| Crystal | Symmetry | System | Method | Remark | Result | lab value |
|---|---|---|---|---|---|---|
| LiYCl4 | No. 12 | +2% uniaxial strain parallel to [010] | r²SCAN+D3(BJ) | - | lowest optical phonon at the zone centre (negative if imaginary) 70.28 cm⁻¹ | - |
| Nb3Fe8Ir | No. 156 | - | r²SCAN | - | states at the Fermi level per eV per atom of its element (Nb 4d) 1.57; states at the Fermi level per eV per atom of its element (Fe 3d) 0.75; states at the Fermi level per eV per atom of its element (Ir 5d) 0.67 | - |
| AgNiPd3Se4 | No. 4 | (10-2) surface plane, spin-unpolarized | r²SCAN | - | work function 5.13 eV | - |
| WSSe | Pmma | neutral Se vacancy, 24-atom cell, from the pure elements | r²SCAN+D3(BJ) | - | formation energy 3.26 eV | - |
| YbAlB4 | Pbam | - | r²SCAN | - | mean Bader basin volume (Yb) 12.8 Å³; mean Bader basin volume (Al) 4.5 Å³; mean Bader basin volume (B) 10.5 Å³ | - |
| Ta3Mo | No. 11 | - | r²SCAN | - | unscreened plasma energy of free electrons 5.66 eV; least unscreened plasma energy over polarisations 5.34 eV; lowest plasmon 22.97 eV; plasmonic quality −ε1/ε2 at 633 nm 0.02; sunlight absorbed by an opaque piece 35 %; daylight through a 10 nm film 23 % | - |
| LiNbO2 (lithium niobite) | No. 160 | - | vdW-DF-cx | - | volume 9.7 Å³ per atom | LiNbO2 (P63/mmc): volume 9.66 Å³/atom (diffraction) |
| Zr2Zn3Al3 | No. 47 | point defect Sc_Zr, 1 out of 8 | r²SCAN+SOC | doubtful: it includes the strain energy of another functional's geometry | substitution energy 0.23 eV | - |
| Rb2FeO4 (rubidium ferrate) | No. 63 | - | GGA-PBEsol | - | density 3.532 g/cm³; mean distance to the nearest neighbour 1.995 Å; lattice constant a 6.192 Å; lattice constant b 10.46 Å; lattice constant c 8.441 Å; mean distance from the Rb site to its first shell of neighbours 2.852 Å | - |
| Ba2YInSe5 | No. 36 | - | r²SCAN+rVV10 | - | electron density of states mass 0.28 m_e; effective density of conduction states at 300 K 3.6e+18 per cm³; distance to the next conduction band 0.52 eV; hole mass 1.0 m_e; hole density of states mass 1.3 m_e; effective density of valence states at 300 K 3.6e+19 per cm³ | - |
| KBa2PuO6 | P21/c | - | r²SCAN | - | energy above hull 0.0 meV/atom; cohesive energy 5.28 eV/atom; density 6.15 g/cm³; formation energy with spin-orbit coupling -2.830 eV/atom | - |
| Al2CTe | No. 122 | holes | HSE06 + spin-orbit coupling | - | highest power factor over relaxation time (300 K) 20 ×10¹⁰ W/(m K² s); highest power factor over relaxation time (600 K) 51 ×10¹⁰ W/(m K² s); highest power factor over relaxation time (900 K) 77 ×10¹⁰ W/(m K² s) | - |
| Pd5Cu2In | No. 139 | - | r²SCAN | - | unscreened plasma energy of free electrons 4.58 eV; least unscreened plasma energy over polarisations 4.42 eV; plasmonic quality −ε1/ε2 at 633 nm 0.53; sunlight absorbed by an opaque piece 33 %; daylight through a 10 nm film 26 %; width of hyperbolic range 0.00 eV | - |
| Fe3Sn | I4/mmm | - | r²SCAN | - | formation energy 0.12 eV per atom | - |
| YSc6Zr | No. 187 | - | r²SCAN | - | log moment slope with log volume 0.84; hydrostatic bulk modulus 57.1 GPa | - |
| Ti2Cr4Si5 | Ibam | - | r²SCAN | - | log moment slope with log volume 6.95; hydrostatic bulk modulus 160 GPa | - |
| zinc-blende AlAs | F-43m | -0.75% biaxial strain in the (001) plane | r²SCAN | - | density 3.730 g/cm³; mean distance to the nearest neighbour 2.452 Å; shortest distance from As to its first shell of neighbours 2.452 Å; longest distance from As to its first shell of neighbours 2.452 Å; strain normal to the (001) plane 0.709 % | unstrained AlAs (F-43m): density 3.73 g/cm³ (300 K) |
| LuAu2 | No. 65 | with the lattice vectors of UAu2 | rev-vdW-DF2 | - | density of states within about 0.4 eV of the Fermi level 0.620 states/eV per atom | - |
| CaAl2Te4 | I422 | - | PBEsol+D3(BJ) | - | formation energy -0.72 eV per atom | - |
| MgNi2Fe3Sb(PO4)6 | No. 1 | - | r²SCAN+U | - | net magnetic moment 0.03 μB per atom | - |
| CH8BeF4LiNO | No. 14 | - | r²SCAN+rVV10 | without LO-TO splitting | highest zone-center phonon frequency 3608 cm⁻¹ | - |
| CsZn4P2As | No. 123 | - | LDA | - | lowest optical phonon at the zone centre (negative if imaginary) 11.79 cm⁻¹ | - |
| Mg3WN4 | Pmn21 | - | r²SCAN | - | elastic constant (C11) 229 GPa; elastic constant (C12) 102 GPa; elastic constant (C13) 92.0 GPa; elastic constant (C22) 227 GPa; elastic constant (C23) 90.9 GPa; elastic constant (C33) 162 GPa | - |
| AlSiO3 | No. 162 | holes | r²SCAN + spin-orbit coupling | - | Seebeck coefficient at 300 K (doping 1e+18 per cm³) 524 μV/K; Seebeck coefficient at 300 K (doping 1e+19 per cm³) 328 μV/K; Seebeck coefficient at 300 K (doping 1e+20 per cm³) 150 μV/K; Seebeck coefficient at 300 K (doping 1e+21 per cm³) 56 μV/K | - |